Computed values

We ran r2SCAN and r2SCAN+rVV10 on WTeSe in P-6m2 and found that its high-frequency relative permittivity is 13.5, its ionic dielectric constant ε_ion is 0.45, its refractive index n is 3.68, its optical anisotropy Δn is 1.367, its reflectance R (hν < Eg) is 0.328 and its electronic polarizability is 13.3 Å³ per formula unit.
We ran HSE06 + SOC on n-type conduction in rock-salt yttrium monoantimonide and found that its Seebeck coefficient α for a doping density of 1e+18/cm³ at 600 K is -16 μV K⁻¹, its Seebeck coefficient α for a doping density of 1e+19/cm³ at 600 K is -16 μV K⁻¹, its Seebeck coefficient α for a doping density of 1e+20/cm³ at 600 K is -17 μV K⁻¹ and its Seebeck coefficient α for a doping density of 1e+21/cm³ at 600 K is -20 μV K⁻¹.
We ran r2SCAN+rVV10 on ordered Sr0.5Ca0.5Te in R-3m and found that its shear modulus is 25.1 GPa, its elastic modulus (E) is 61.9 GPa, its Poisson's ratio (μ) is 0.24, its density is 4.62 g/cm3, its bulk modulus is 39.1 GPa and its universal anisotropy is 0.76.
We ran r2SCAN0 on CaWO4 (calcium wolframate) in Cmcm and found that its ε(0) is 7.4. Measurements on CaWO4 (I41/a) find a static permittivity of 10.7 (powder, microwave permittivity measurement).
We ran r2SCAN+rVV10 with HSE06 band edges on a Pr-on-Ca substitution in Ca2Sb2S5 in P2_1/c (site multiplicity 4, Wyckoff letter e, coordinates 0.33 0.23 0.17) (remark: further charges may be stable) and found that its spectral width of the emission at T = 300 K (h⁺ capture, initial q = 0) is 0.54 eV.
When the titanium indium carbide Ti2InC in R-3m is calculated with r²SCAN, the mean Bader basin volume V_Bader of Ti is 10.2 Å^3, the mean Bader basin volume V_Bader of In is 26.0 Å^3 and the mean Bader basin volume V_Bader of C is 13.7 Å^3.
We ran HSE06 on Be2Zn2TeSe3 in Pm (remark: doubtful: it includes the strain energy of another functional's geometry) and found that its ΔE_mix vs. Pmc21 BeZnTe2 and Pmc21 BeZnSe2 is 35.34 meV/atom.
We ran r2SCAN shifted to the HSE06 gap on the lithium actinium niobium oxide LiAc2NbO6 in P2_1/c and found that its long-wavelength index of refraction is 2.09, its high-frequency relative permittivity is 4.36, its refractive index at 589 nm is 2.13, its Δn(λ → ∞) is 0.017, its Δn at 589 nm is 0.018 and its constringence is 35.
When Y4W2Si3C3 in C2/c is calculated with r²SCAN, the bulk resistivity times mean free path along the axis where the product is largest is 37.9 ×10⁻¹⁶ Ω m².
We ran r2SCAN+rVV10, from the optical spectrum on the scandium titanium boride ScTiB4 in P6/mmm and found that its free-carrier plasma frequency ωp is 5.34 eV.
We ran r²SCAN on Li3In(PO4)2 in C2/m and found that its hole effective mass along the b axis is 1.3 m_0, its hole mass 4° off the ab-plane normal is 2.6 m_0 and its effective hole mass along a direction 4° from the a axis is 6.3 m_0.
When CdSiAs2 (cadmium silicon diarsenide) in P-4m2 is calculated with PBEsol, the density of electronic states g(E) within roughly 0.2 eV on either side of the Fermi level is 0.120 states/eV per atom, the Hill-averaged shear modulus GH is 25.25 GPa, the Young's modulus E in the Hill approximation is 67.12 GPa, the single-crystal elastic constant C11 is 98.46 GPa, the single-crystal elastic constant C12 is 40.59 GPa and the single-crystal elastic constant C13 is 52.19 GPa.
We ran r²SCAN on Mg8RhZn2 in C2/m and found that its absorption cross section per unit volume of a small sphere in water from 400 to 700 nm is 12 μm²/μm³ and its absorption cross section per unit volume of a small sphere in water from 700 to 1350 nm is 3.7 μm²/μm³.
We ran HSE06 on a defect pair of a Zn vacancy and H at an interstitial site in sphalerite (zinc monosulfide) and found that its pair binding energy (energy released on pairing) for EF = Ev + Eg/2 is 2.28 eV, its pair binding energy (energy released on pairing) for n-type limit, EF = Ec is -0.06 eV and its pair binding energy (energy released on pairing) for neutral pair from neutral constituents is 3.53 eV.
When the Ba-Y-Ga compound BaYGa in P4/nmm is calculated with r²SCAN, the partial DOS of Ba 5d states at EF per eV and Ba atom is 0.14, the partial DOS of Y 4d states at EF per eV and Y atom is 0.28, the partial DOS of Ga 4s states at EF per eV and Ga atom is 0.001 and the partial DOS of Ga 4p states at EF per eV and Ga atom is 0.17.
We ran r²SCAN on Ni8SbP2 in C2/m and found that its Ni–P nearest-neighbor distance is 2.15 Å and its Ni–Sb nearest-neighbor distance is 2.48 Å.